formula & symmetry & case & functional & remark & calculated energy band gap [eV] & experiment \\
\hline
orthorhombic Na$_3$PSe$_4$ & Pmn2$_1$ & - & evGW0@r2SCAN & - & 4.01 & - \\
PdTi2Se6 & C2/m & - & hybrid DFT (HSE06) & - & 0.00 & - \\
LiC2S2 & C2/m & - & hybrid DFT (HSE06) & - & 1.83 & - \\
Au3Ge5P6 & I-43m & - & hybrid DFT (HSE06) & - & 0.84 & - \\
trigonal INaNiO$_6$ & P312 & - & hybrid DFT (HSE06) & - & 3.19 & - \\
monoclinic GeNa$_4$O$_6$Si & Cm & m/n superlattice, m = 1, n = 1 & GW (G0W0@HSE06) & - & 6.81 & - \\
orthorhombic Cd$_2$HgSnS$_4$ (cadmium mercury tin sulfide) & Pmm2 & - & WC & - & 0.88 & - \\
tetragonal AsGa$_3$P$_2$ & P-4m2 & - & HSE12 & - & 2.24 & - \\
orthorhombic FrCuPaSe$_3$ (francium copper protactinium selenide) & Cmcm & - & hybrid DFT (HSE06) & - & 2.28 & - \\
Ba$_2$Mg$_{0.5}$Zn$_{0.5}$TeO$_6$ & Fm-3m & random solid solution & hybrid DFT (HSE06) & - & 3.20 & - \\
monoclinic Al$_2$As$_2$Cs$_2$S & C2/m & using the Cs$_2$Al$_2$P$_2$S cell parameters & PBEsol0 & - & 2.93 & - \\
rhombohedral Fe-Rh-In compound FeRh$_2$In & R-3m & -1% (0001) biaxial strain & PBEsol+DMFT & not the ground state & 0.00 & - \\
orthorhombic Ti$_2$GaGe$_3$ (titanium gallium germanide) & Amm2 & +2.4% (001) biaxial strain & AM05 & - & 0.00 & - \\
(1 1 0) cubic F$_6$Rb$_2$Si surface & Fm-3m & 11.9 Å slab & PBEsol+D3(BJ) & - & 6.66 & - \\
KZn4As2P & P4/mmm & - & hybrid DFT (HSE06) & - & 0.67 & - \\
In2CS & P-4m2 & - & PBE0 & - & 1.78 & - \\
TiPSe & Immm & - & hybrid DFT (HSE06) & - & 0.00 & - \\
Mg$_{2.833}$Sn$_{0.167}$N$_2$ & Ia-3 & random solid solution & hybrid DFT (HSE06) & The cell didn't keep the structure that is given, since the atoms of one kind of site moved 0.27 Å together, so its values are those of a distorted form & 1.20 & - \\
cubic Y-Ru compound Y$_4$Ru$_3$ & I-43m & - & DFT (r2SCAN) & - & 0.00 & - \\
orthorhombic BaNi$_2$Si (barium nickel silicide) & Pmmn & - & DFT (r2SCAN) & - & 0.00 & - \\
tetragonal Ti-Co-Cu compound Ti$_4$CoCu & P4/mmm & -1% (110) biaxial strain & DFT (PBEsol) & - & 0.00 & - \\
monoclinic C$_{18}$H$_{10}$N$_2$O$_2$S$_2$ & Cc & - & hybrid DFT (HSE06) & - & 2.35 & - \\
1T-NbTe$_2$ & - & - & r2SCAN+rVV10 & - & 0.00 & NbTe2 (C2/m): band gap = 0 eV (a metal, no gap) \\
In2GeTe & I-42d & (110) surface, 9.0 Å film & hybrid DFT (HSE06) & - & 1.30 & - \\